Computed values

[LDA] Ni3Sn (space group P63/mmc, #194): volume = 12.1 Å³/atom [observed: volume = 12.89 Å³/atom (diffraction)]
[r²SCAN+U] MnSO4 (space group Cmcm): density = 3.59 g/cm³, energy above competing phases = 24 meV/atom [observed: density = 3.46 g/cm³ (α, X-ray density, from lattice constants)]